Calculated properties

(10-10)-oriented trigonal Sr2MgH6 surface [P-3m1, no. 164], outermost layer H, subsurface Sr, from the bulk band edges by DFT-HSE06 -> surface electron affinity -0.17 eV
trigonal Sc2MgAg3 [P-3m1, no. 164] by DFT-r2SCAN -> interband ε2 (0.5 eV) 95, interband ε2 (0.75 eV) 31, interband ε2 (1 eV) 16, interband ε2 (1.25 eV) 11, interband ε2 (1.5 eV) 9.4, interband ε2 (2 eV) 7.9
cubic VW2Cr [Fm-3m, no. 225] by DFT-r2SCAN -> electrons per atom (filled shells, V 3d) 4.0, band centre from the Fermi level (filled shells, V 3d) -1.84 eV, electrons per atom (filled shells, W 5d) 5.0, band centre from the Fermi level (filled shells, W 5d) -2.60 eV, electrons per atom (filled shells, Cr 3d) 5.2, band centre from the Fermi level (filled shells, Cr 3d) -2.06 eV
LiCrSi2O6 [C2/c] by r²SCAN+U -> volume 10.2 Å³ per atom [observed: volume = 10.15 Å³/atom (335 K, diffraction)]
rhombohedral Mg3MoO6 [R3, no. 146] by DFT-r2SCAN (remark: signs depend on the cell's orientation) -> second-harmonic coefficient (d33) 6.30 pm/V, second-harmonic coefficient (d31) -2.15 pm/V, second-harmonic coefficient (d11) 1.26 pm/V, second-harmonic coefficient (d22) -0.52 pm/V
rhombohedral La4AsTe3 [R-3m, no. 166] by DFT-r2SCAN (remark: doubtful: the k-mesh, or the interpolation on it, may be too coarse) -> density of states within about 0.2 eV of the Fermi level 0.518 states/eV per atom
monoclinic YCu2Sn2 [P2_1/m, no. 11], Sn-119 Moessbauer spectrometry by DFT-r2SCAN -> mean isomer shift against CaSnO3 or SnO2 1.78 mm/s
orthorhombic InAl5PAs5 [Pmm2, no. 25], at 8 gigapascals by DFT-PBEsol -> lowest optical phonon at the zone centre (negative if imaginary) 41.97 cm⁻¹, mean lattice thermal conductivity at 300 K 14.32 W/(m K), mean lattice thermal conductivity at 300 K with a single isotope of each element 14.33 W/(m K)
HfRuSb [F-43m] by DFT-r2SCAN -> states at the Fermi level 1.12 per eV per atom
monoclinic Ni5O6 [C2/m, no. 12] by DFT-r2SCAN -> energy above hull 44 meV/atom, cohesive energy 4.77 eV/atom, density 6.21 g/cm³
monoclinic ScZr4Rh [C2/m, no. 12] by DFT-r2SCAN -> interband ε2 (3 eV) 15, interband ε2 (5 eV) 9.1
triclinic C14H16FN5O3 [P-1, no. 2] by DFT-HSE06 -> calculated least direct gap 3.27 eV, calculated band gap with spin-orbit coupling 3.25 eV
Y2TaIr4Ga3 [P-4m2] by DFT-r2SCAN -> mean interband ε2 from 800 to 2500 nm 32
orthorhombic MgPdF4 [Cmmm, no. 65] by DFT-r2SCAN -> mean field temperature 44 K, Curie Weiss temperature 2.6 K
trigonal Y3Ga5TiO14 [P321, no. 150] by DFT-r2SCAN -> electron mass (in the ab plane) 40 m_e, electron mass (along c) 0.96 m_e
C20H14N6PdS4 [P-1] by r²SCAN+rVV10 -> energy above hull 277 meV/atom, cohesive energy 5.08 eV/atom, density 1.85 g/cm³
glassy HfLaAlZrON (14.5 at.% Hf, 12.2 at.% La, 9.8 at.% Al, 2.7 at.% Zr, 47.4 at.% O and 13.4 at.% N) by r²SCAN+rVV10 (remark: a learned potential made the glass) -> harmonic heat capacity (500 K) 0.388 J/(g K), harmonic heat capacity (600 K) 0.401 J/(g K)
P6/mmm TaB2(0001) on 4H SiC(0001)A by r²SCAN+rVV10 -> shortest distance across 2.29 Å, interface dipole 1.24 eV
amorphous InGaZnO4, Cd on Zn's site, mean over sites by DFT-HSE06 (remark: this method missed its lab check; a learned potential made the glass) -> vertical level above valence band (charge +1 to 0) 1.67 eV, vertical level below conduction band (charge +1 to 0) 0.99 eV
triclinic C12H18O2S [P-1, no. 2] by DFT-HSE06 -> calculated band gap 5.22 eV
epsilon-gallium selenide, Se vacancy defect, 2g (0, 0, 0.35) by DD-RSH-CAM -> transition level above valence band (0/-1) 1.44 eV, transition level below conduction band (0/-1) 0.76 eV, transition level above valence band (-1/-2) 1.88 eV, transition level below conduction band (-1/-2) 0.32 eV
I-42d AgAlSe2(110) on top of I-42d AgInS2(110), lattice match 2 by r²SCAN+rVV10 with HSE06 band edges (remark: not checked against measurements) -> valence offset (film less substrate) -0.01 eV, conduction offset (film less substrate) 0.85 eV
W2C [P-31m], (10-10) surface, ending in half a plane of W2C over W2C by DFT-r2SCAN -> surface energy 3.16 J/m²
cubic In7RhGeO8 [F-43m, no. 216] by r²SCAN shifted to the HSE06 gap -> refractive index at long wavelengths 2.51, electronic permittivity 6.29, refractive index at 589 nm 2.81, onset of direct absorption at 1 per μm 1.76 eV, calculated onset above band gap 0.08 eV, onset of direct absorption at 10 per μm 2.83 eV